## LaAl4Co (Pmma, 12 atoms per cell, diffraction)
Lab-measured results
unit cell volume: 221 Å³

## AgPt3 (AuCu3 I type (L1_2), Pm-3m, 4 atoms per cell)
Lab-measured results
unit cell volume: 59 Å³

## KSmF4 (Pnma, 24 atoms per cell, diffraction)
Lab-measured results
unit cell volume: 362 Å³

## DyNi4B (P6/mmm, Z = 2, 298 K)
Lab-measured results
unit cell volume: 151 Å³

## Ga3Pb5F19 (I4cm, 108 atoms per cell, 298 K, diffraction)
Lab-measured results
unit cell volume: 1530 Å³

## BP (sphalerite, F-43m, 8 atoms per cell, 298 K, low-temperature form)
Lab-measured results
unit cell volume: 93 Å³

## PbMoO4 (wulfenite, I41/a, Z = 4)
Lab-measured results
unit cell volume: 354 Å³

## Mg3Cd (hexagonal, P63/mmc, 8 atoms per cell)
Lab-measured results
unit cell volume: 173 Å³

## CeRu4Sn6 (tetragonal, non-centrosymmetric, I-42m, 22 atoms per cell, single crystal, diffraction)
Lab-measured results
unit cell volume: 462 Å³

## CaP2H12C6O14 (P-1, 35 atoms per cell, diffraction)
Lab-measured results
unit cell volume: 362 Å³

## K2MoO4 (C2/m, Z = 4, diffraction)
Lab-measured results
unit cell volume: 510 Å³

## NbP (β, NbAs type, I41md, Z = 4)
Lab-measured results
unit cell volume: 126 Å³